DFT results

NaSnSi in P4/nmm (at the lattice parameters of NaAlSi) was studied in PW91, where its theoretical band gap equals 0.00 eV.

NdS in Fm-3m was studied in AM05+SOC, where its theoretical band gap equals 0.00 eV. Experiment gives it a band gap of 0 eV (NaCl type, a metal, no gap).

Within GW (G0W0@PBE), rock salt calcia is found to have a theoretical band gap of 5.80 eV. Measurements on it find a band gap of 7.0 eV.

Within GW (G0W0@LDA), disodium telluride in Fm-3m is found to have a theoretical band gap of 3.37 eV.

Y3AlO6 in Cm was studied in PBEsol, where its theoretical band gap equals 3.76 eV.

zinc blende beryllium selenide was studied in HSE06+D3(BJ), where its theoretical band gap equals 3.47 eV. When it is measured, the band gap is 4.2 eV.

Within PBE+D3(BJ), ZnSiN2 in P3m1 (+1% biaxial strain in the (0001) plane) is found to have a theoretical band gap of 0.87 eV.

boron nitride in P63/mmc was studied in HSE06, where its theoretical band gap equals 5.55 eV. As measured, BN (P63/mmc) has a band gap of 6.0 eV (hexagonal, direct).

AlB5N6 in P3m1 (-1% uniaxial deformation along [1-100]) was studied in HSE06@PBE, where its theoretical band gap equals 4.58 eV.

Within HSE06 with spin-orbit coupling, Na3CuC4 in R3m is found to have a theoretical band gap of 3.52 eV.

YAgO2 in R-3m was studied in HSE06, where its theoretical band gap equals 3.83 eV.

Within GW (G0W0@r2SCAN), LiBe2BS4 in I-42m is found to have a theoretical band gap of 4.50 eV.